Computed values

Crystal	Symmetry	System	Functional	Remark	Calculated energy band gap [eV]	expt.
alpha-GeTe	R3m	-2% biaxial strain in the (0001) plane	GW (G0W0@PBE)	doubtful: the gap is so narrow that the bands may be crossed or inverted	0.12	unstrained GeTe (distorted rock salt, R3m): band gap = 0.6 eV
tetragonal CaGaO	P4/nmm	-	r2SCAN+D3(BJ)	-	0.00	-
trigonal Sn2SSe3	P-3m1	P-3m1 order with 12% unlike pairs	LDA	-	0.32	-
ZnSiO3 ilmenite	-	-	GGA-PBE	-	3.62	-
trigonal WVC2	P-3m1	-	PBEsol+SOC	-	0.00	-
orthorhombic Al3As2Sb	Imm2	-	GW (G0W0@PBE)	-	1.68	-
triclinic W(NH3)O3	P1	-	r2SCAN+rVV10	-	2.31	-
KAuTe	Pmma	-	DD-r2SCANH with spin-orbit coupling	-	1.45	-
trigonal Zn3Ge2Te5	P3m1	-	HSE06	-	1.56	-
trigonal B2NP	P3m1	+0.8% uniaxial strain along [1-100]	GW (G0W0@PBE)	-	1.07	-
CuAs2P2Br	P-1	-	HSE06	-	1.11	-
cubic BN	F-43m	-	B3PW91	-	6.33	band gap = 6.4 eV (cubic)